Formula & Symmetry & Functional & Electronic heat capacity coefficient γ [mJ/(mol K²)] & experiment \\
\hline
NiSi & C2/m & PBEsol+DMFT & 1.956 & NiSi (Pnma): Sommerfeld coefficient 1.73 mJ/(mol K²) \\